Computed values

Within PET-MAD-S 1.6 (machine-learned potential), monoclinic Mg2Sn2P3As [C2] is found to have a min. optical phonon freq. at Γ (imag. as negative) of 81.73 cm-1.
Within PET-MAD-S 1.6+D3(BJ) (machine-learned potential), InAs [Pa-3] is found to have a min. optical phonon freq. at Γ (imag. as negative) of 51.04 cm-1.
Within r2SCAN, trigonal InGa5Sb6 [P3m1] ((10-10) in-plane biaxial strain of -2%) is found to have a min. optical phonon freq. at Γ (imag. as negative) of 26.06 cm-1.
Within SevenNet-l3i5 (machine-learned potential), rhombohedral Hg5Se2Te3 [R3m] (under uniaxial strain of +0.75% in the [1-100] direction) is found to have a min. optical phonon freq. at Γ (imag. as negative) of 15.88 cm-1.
Within HSE06, tetragonal LiAgAl2Se4 [I-4] is found to have a min. optical phonon freq. at Γ (imag. as negative) of 50.74 cm-1.
Within PBEsol, tetragonal LaRh2Si2C [I4/mmm] (same cell size and shape as LaRh2Si2N) is found to have a min. optical phonon freq. at Γ (imag. as negative) of 103.7 cm-1.
Within SevenNet-0+D3(BJ) (machine-learned potential), wolframite indium niobate is found to have a min. optical phonon freq. at Γ (imag. as negative) of 104.5 cm-1.
rock-salt InSe [Fm-3m] (+3% uniaxial strain along [001], other dimensions held) was studied in PET-OMAD-S (machine-learned potential), where its min. optical phonon freq. at Γ (imag. as negative) equals 60.22 cm-1.
NaNb3O8 [C2/c] was studied in HSE06, where its min. optical phonon freq. at Γ (imag. as negative) equals 72.98 cm-1.
Within r2SCAN, rhombohedral Ag2InSnSb2 [R3m] (under uniaxial strain of -0.75% in the [0001] direction) is found to have a min. optical phonon freq. at Γ (imag. as negative) of 33.25 cm-1.
Within HSE06, rhombohedral NaZr2BiTe2 [R-3m] is found to have a min. optical phonon freq. at Γ (imag. as negative) of 71.92 cm-1.
Within HSE06, tetragonal Ag2InGa [P4/mmm] is found to have a min. optical phonon freq. at Γ (imag. as negative) of 29.32 cm-1.
orthorhombic K2Li4BiSb [Pmm2] (uniaxial strain ∥ [001]: -2.25%, transverse dimensions constant) was studied in r2SCAN, where its min. optical phonon freq. at Γ (imag. as negative) equals 65.30 cm-1.
L12 FePt3 [Pm-3m] was studied in HSE06 (remark: not the ground state), where its min. optical phonon freq. at Γ (imag. as negative) equals 114.2 cm-1.
Within MACE-MPA-0 (machine-learned potential), orthorhombic LuRhPt [Imma] is found to have a min. optical phonon freq. at Γ (imag. as negative) of 39.54 cm-1.
Within PBEsol, triclinic LaTeO3F [P-1] (under uniaxial strain of -0.5% in the [100] direction) is found to have a min. optical phonon freq. at Γ (imag. as negative) of 36.35 cm-1, a direction-averaged optical dielectric constant of 3.348 and a directionally averaged long-wavelength refractive index of 1.830.
Within SevenNet-l3i5 (machine-learned potential), orthorhombic BaInZn2Ge [Imm2] is found to have a min. optical phonon freq. at Γ (imag. as negative) of 40.04 cm-1.
Within PBEsol, NbGe2 [I4/mmm] is found to have a min. optical phonon freq. at Γ (imag. as negative) of 163.4 cm-1, a phonon-limited basal-plane resistivity at 300 K of 10.37 micro-ohm cm, a phonon contribution to the c-axis resistivity at 300 K of 14.49 micro-ohm cm, an electron-phonon coupling strength λ of 0.264 and an electronic MFP λe (T = 300 K) of 12.62 nm. Experiment gives NbGe2 (P6222) a resistivity of 54 μΩ cm (in the basal plane, 300 K, PPMS resistivity) and a resistivity of 29 μΩ cm (along c, 300 K, PPMS resistivity). Experiment gives NbGe2 (P6422) an electron–phonon coupling constant of 0.51 (single crystal, by McMillan's formula, inverted McMillan equation).
Within PET-OMat-S (machine-learned potential), trigonal Ca2FeO3 [P-3m1] is found to have a min. optical phonon freq. at Γ (imag. as negative) of 125.2 cm-1.
cubic Fe8Co4GaGe3 [P-43m] was studied in SevenNet-l3i5 (machine-learned potential), where its min. optical phonon freq. at Γ (imag. as negative) equals 53.85 cm-1.
trigonal TiHfPtSe6 [P312] was studied in r²SCAN+rVV10, where its min. optical phonon freq. at Γ (imag. as negative) equals -27.77 cm-1.
Within r2SCAN, BaNiAs2 [Cmcm] is found to have a min. optical phonon freq. at Γ (imag. as negative) of 33.05 cm-1.
WMoNi2 [Pm] was studied in EAM (force field), where its min. optical phonon freq. at Γ (imag. as negative) equals 73.84 cm-1.
rhombohedral AuAgCl6 [R-3] ((0001) in-plane biaxial strain of -1.5%) was studied in CHGNet 0.3.0 (machine-learned potential), where its min. optical phonon freq. at Γ (imag. as negative) equals -92.93 cm-1.
ilmenite-type magnesium metasilicate (shear strain of +2.25% between the [11-20] and [0001] directions) was studied in MACE-MPA-0 (machine-learned potential), where its min. optical phonon freq. at Γ (imag. as negative) equals 263.2 cm-1.
Pd2In3 [P-3m1] (-1.2% uniaxial strain along [0001]) was studied in HSE06, where its min. optical phonon freq. at Γ (imag. as negative) equals 87.94 cm-1.
Within PET-OMat-S (machine-learned potential), Co [R-3m] is found to have a min. optical phonon freq. at Γ (imag. as negative) of 122.4 cm-1.
cubic Sr2AuCu [Fm-3m] was studied in vdW-DF-cx, where its min. optical phonon freq. at Γ (imag. as negative) equals 75.48 cm-1.
Ti3S2Se4 [P3m1] was studied in rVV10, where its min. optical phonon freq. at Γ (imag. as negative) equals 24.90 cm-1.
YNb2Ru3 [P4/mmm] was studied in PET-OMat-S (machine-learned potential), where its min. optical phonon freq. at Γ (imag. as negative) equals 69.64 cm-1.
InAlP2 [P3m1] (at 4 GPa) was studied in r2SCAN, where its min. optical phonon freq. at Γ (imag. as negative) equals 74.70 cm-1, its direction-averaged lattice contribution to the thermal conductivity at 300 K equals 44.03 W/m·K, its lattice contribution to the thermal conductivity normal to the c axis at 300 K equals 49.95 W/m·K, its κL,c(300 K) equals 32.20 W/m·K and its mean κ_lat of the monoisotopic crystal at T = 300 K equals 44.20 W/m·K.
rhombohedral PbSn [R-3m] was studied in r2SCAN, where its min. optical phonon freq. at Γ (imag. as negative) equals 20.55 cm-1.